When BiSeBr (Pnma) is measured, the optical gap is 1.54 eV (light polarised E perpendicular to c). When BiSeBr (Pmn21, no. 31) is calculated with G0W0 with spin-orbit coupling, the computed band gap is 1.6 eV.
Measurements on unstrained GeO2 (rutile, P42/mnm) find a transverse speed of sound of 4.9 km/s (298 K) and a Debye temperature of 773.3 K (293 K, from elastic constants, Hill average of single-crystal elastic constants, ultrasonic pulse). When rutile GeO2 (P42/mnm) (+1.5% biaxial strain in the (001) plane) is calculated with DFT-PBEsol, the transverse speed of sound in a polycrystal is 4.558 km/s and the elastic Debye temperature is 707.1 K.
When NbO2(ClO2) (Pc) is calculated with r2SCAN+rVV10, the magnetic moment is 0.0 μB per atom.
As measured, Na3YCl6 (P21/c) has a volume of 25.23 Å³/atom (293 K, diffraction). We ran r2SCAN+rVV10 on Na3YCl6 (Fm-3m, no. 225) and found that its volume is 28 Å³ per atom.